| Crystal | Symmetry | Case | Functional | Result | expt. |
|---|---|---|---|---|---|
| L12 MgAg₃ | - | - | DFT (PBEsol) | volumetric mass density 8.515 g/cm³; ⟨dNN⟩ 2.884 angstrom; cell parameter a 4.079 angstrom; average of the 12 shortest interatomic distances from the Mg site 2.884 angstrom | a = 4.109 Å (diffraction) |
| RuNiLiF₆ | P312, trigonal | - | HSE06 hybrid DFT | calculated E_gap 2.75 eV | - |
| MgGeB₂O₆ | C2/c, monoclinic | - | HSE06 hybrid DFT | calculated min. direct gap 6.58 eV | - |
| CdCl₂ | R-3m, rhombohedral | nanosheet, 4 layers | PBE+D3(BJ) | cleaving energy 0.20 J m-2 | - |
| TiRuAs | P-62m | - | r2SCAN+rVV10 | volumetric mass density 8.38 g/cm³; ΔE vs. competing phases 16 meV/atom; cohesive energy Ec 5.68 eV atom⁻¹; density of states at the Fermi level 0.94 per eV per atom | - |
| zinc blende CdTe | - | - | r2SCAN meta-GGA | electron effective mass m* 0.09 m₀ | electron mass 0.1 m_e (zincblende) |
| VHf₂Se₆ | C2/m, monoclinic | nanosheet, 1 layer | PBE+D3(BJ) | cleaving energy 0.49 J m-2 | - |
| Sr₂NH | R-3m, rhombohedral | -1.2% uniaxial strain along [11-20] | DFT (PBEsol) | calculated E_gap 1.71 eV | - |